LuNiBC [P4/nmm] by DFT-PBEsol → mean atomic volume 11.1 Å³ per atom
barium carbonate [R3m], ε_[0001] = +4.5%, uniaxial by DFT (r2SCAN) → mean atomic volume 15.3 Å³ per atom; vs experimental value: unstrained BaCO3 (Pnma): volume 15.22 Å³/atom (diffraction)
Ni20Be3B6 [Fm-3m] by DFT (r2SCAN) → mean atomic volume 9.3 Å³ per atom
YAgCd [P-62m] by DFT-PBEsol → mean atomic volume 22.2 Å³ per atom
CaIrCuH6 [R3m] by DFT (r2SCAN) → mean atomic volume 9.9 Å³ per atom
Li9Cr3N8 [Pmm2] by DFT (r2SCAN) → mean atomic volume 9.8 Å³ per atom
rock-salt CsBr [Fm-3m] by DFT-PBEsol → mean atomic volume 46.7 Å³ per atom
KInSe2 [I4/mcm] by PET-OMAD-S (machine-learned potential) → mean atomic volume 27.6 Å³ per atom; vs experimental value: KInSe2 (C2/c): volume 31.17 Å³/atom (diffraction)
IrNiGeSi [Pmc2_1] by DFT (LDA) → mean atomic volume 13.5 Å³ per atom
Sr(PF6)Cl [Pnma] by DFT (r2SCAN) → mean atomic volume 15.0 Å³ per atom
potassium magnesium chloride [Pm-3m] by SCAN → mean atomic volume 24.1 Å³ per atom
cubic perovskite cesium calcium bromide [Pm-3m] by PW91 → mean atomic volume 38.3 Å³ per atom
TlCaI3 [Cmcm] by optB86b-vdW → mean atomic volume 38.9 Å³ per atom
CsNaS [P4/nmm], at 1.5 GPa by DFT (LDA) → mean atomic volume 26.3 Å³ per atom; vs experimental value: CsNaS (P4/nmm) at ambient pressure: volume 30.43 Å³/atom (diffraction)
antifluorite magnesium stannide [Fm-3m], under an applied pressure of 0.5 GPa by LAK → mean atomic volume 26.3 Å³ per atom; vs experimental value: Mg2Sn (Fm-3m) at ambient pressure: volume 25.73 Å³/atom (diffraction)
BeBON [R3m] by DFT-PBE → mean atomic volume 6.5 Å³ per atom